Computed values

r²SCAN+rVV10 shifted to the HSE06 gap run on Pb5SnS6 [C2/m, #12] finished: index of refraction along b at a wavelength of 589 nm = 4.57, index of refraction at 589 nm along a principal axis tilted 15° from a = 4.60, n at 589 nm along the indicatrix axis 35° from the crystallographic c axis = 4.63
r²SCAN+U+rVV10 shifted to the HSE06 gap run on CeMnI6 [P-31m, #162] finished: refractive index at 589 nm (E ⊥ c) = 2.55, refractive index along the c axis at 589 nm = 1.87
r²SCAN+U shifted to the HSE06 gap run on KFe(HSO4)(SO4)·2H2O [P1, #1] finished: n at 589 nm along the indicatrix axis 40° from the crystallographic c axis = 1.57, index of refraction at 589 nm along a principal axis tilted 30° from a = 1.59, 589 nm refractive index along an indicatrix axis inclined at 32° to b = 1.59
r²SCAN shifted to the HSE06 gap run on Er2CuGe4O12 [P-1, #2] finished: 589 nm refractive index along an indicatrix axis inclined at 32° to b = 1.71, n at 589 nm along the indicatrix axis 23° from the crystallographic c axis = 1.77, index of refraction at 589 nm along a principal axis tilted 50° from a = 1.78
r²SCAN+rVV10 shifted to the HSE06 gap run on Tl3SbS4 [P-1] finished: n at 589 nm along the indicatrix axis 37° from the crystallographic c axis = 3.03, 589 nm refractive index along an indicatrix axis inclined at 20° to b = 3.09, n at 589 nm along the indicatrix axis 54° from the crystallographic c axis = 3.18
r²SCAN+rVV10 shifted to the HSE06 gap run on Rb3Y3HfS8 [R-3m, #166] finished: refractive index at 589 nm (E ⊥ c) = 2.34, refractive index along the c axis at 589 nm = 2.18
r²SCAN shifted to the HSE06 gap run on Li2BiIO6 [R-3, #148] finished: refractive index at 589 nm (E ⊥ c) = 2.10, refractive index along the c axis at 589 nm = 2.23
r²SCAN shifted to the HSE06 gap run on KReF6 [R-3m, #166] finished: refractive index at 589 nm (E ⊥ c) = 1.47, refractive index along the c axis at 589 nm = 1.52
r²SCAN shifted to the HSE06 gap run on Li3Y3VS8 [R-3m] finished: refractive index at 589 nm (E ⊥ c) = 2.79, refractive index along the c axis at 589 nm = 2.55
r²SCAN+rVV10 shifted to the HSE06 gap run on SnGe6Se8 [R-3, #148] finished: refractive index at 589 nm (E ⊥ c) = 4.93, refractive index along the c axis at 589 nm = 3.46
r²SCAN+rVV10 shifted to the HSE06 gap run on ZnInAlSe4 [I-4, #82] finished: refractive index at 589 nm (E ⊥ c) = 2.68, refractive index along the c axis at 589 nm = 2.67
r²SCAN shifted to the HSE06 gap run on Cs3Sn2(SO4)2Cl3 [C2/m] finished: index of refraction at 589 nm along a principal axis tilted 21° from a = 1.73, n at 589 nm along the indicatrix axis 28° from the crystallographic c axis = 1.77, index of refraction along b at a wavelength of 589 nm = 1.78
r²SCAN+U+rVV10 shifted to the HSE06 gap run on C4H14N2O10Te2V2 [P-1] finished: n at 589 nm along the indicatrix axis 44° from the crystallographic c axis = 1.88, index of refraction at 589 nm along a principal axis tilted 12° from a = 1.99, 589 nm refractive index along an indicatrix axis inclined at 46° to b = 2.07
r²SCAN+U shifted to the HSE06 gap run on NiCO4 [P21, #4] finished: index of refraction at 589 nm along a principal axis tilted 15° from a = 1.66, n at 589 nm along the indicatrix axis 15° from the crystallographic c axis = 1.78, index of refraction along b at a wavelength of 589 nm = 1.85
r²SCAN+rVV10 shifted to the HSE06 gap run on C18H18Bi2Br6S4 [P-1, #2] finished: 589 nm refractive index along an indicatrix axis inclined at 51° to b = 2.04, n at 589 nm along the indicatrix axis 30° from the crystallographic c axis = 2.18, index of refraction at 589 nm along a principal axis tilted 35° from a = 2.59
r²SCAN+rVV10 shifted to the HSE06 gap run on C18H12 [P21/c, #14] finished: n at 589 nm along the indicatrix axis 8° from the crystallographic c axis = 1.70, index of refraction along b at a wavelength of 589 nm = 2.11, refractive index at 589 nm for light polarized almost perpendicular to the bc plane = 3.62
r²SCAN+rVV10 shifted to the HSE06 gap run on C12H10N4O2 [C2/c, #15] finished: n at 589 nm along the indicatrix axis 24° from the crystallographic c axis = 1.64, index of refraction along b at a wavelength of 589 nm = 1.82, index of refraction at 589 nm along a principal axis tilted 30° from a = 2.00
r²SCAN+rVV10 shifted to the HSE06 gap run on LiInPaCl6 [P-31c, #163] finished: refractive index at 589 nm (E ⊥ c) = 1.79, refractive index along the c axis at 589 nm = 1.80
r²SCAN+rVV10 shifted to the HSE06 gap run on CsCuZnTe2 [Cmme, #67] finished: n (E ∥ a, λ = 589 nm) = 2.65, index of refraction along b at a wavelength of 589 nm = 2.48, refractive index along the c axis at 589 nm = 2.68
r²SCAN shifted to the HSE06 gap + spin-orbit coupling run on Na2Pb2(CO3)3 [Amm2, #38] finished: n (E ∥ a, λ = 589 nm) = 1.88, index of refraction along b at a wavelength of 589 nm = 1.85, refractive index along the c axis at 589 nm = 1.76
r²SCAN+U shifted to the HSE06 gap run on CaVF6 [P-1, #2] finished: index of refraction at 589 nm along a principal axis tilted 59° from a = 1.51, 589 nm refractive index along an indicatrix axis inclined at 27° to b = 1.52, n at 589 nm along the indicatrix axis 40° from the crystallographic c axis = 1.53
r²SCAN shifted to the HSE06 gap run on cesium hexafluoroantimonate [R-3, #148] finished: refractive index at 589 nm (E ⊥ c) = 1.44, refractive index along the c axis at 589 nm = 1.45; vs lab value: refractive index 1.4 (powder, at 589 nm, in the basal plane, grain immersion in white light), refractive index 1.406 (powder, at 589 nm, along c, grain immersion in white light)
r²SCAN+U shifted to the HSE06 gap run on Ba4FeNbO8 [P21/c, #14] finished: refractive index at 589 nm for light polarized almost perpendicular to the bc plane = 2.02, index of refraction along b at a wavelength of 589 nm = 2.04, n at 589 nm along the indicatrix axis 3° from the crystallographic c axis = 2.05
r²SCAN shifted to the HSE06 gap run on InMoO4F [C2/m, #12] finished: index of refraction at 589 nm along a principal axis tilted 3° from a = 1.81, index of refraction at 589 nm almost perpendicular to the ab-plane = 1.82, index of refraction along b at a wavelength of 589 nm = 1.85